Chlorine has an electron affinity of 349 kJ/mol. What is the electron affinity of ytterbium? It is zero or negative, since the atom doesn't bind an extra electron.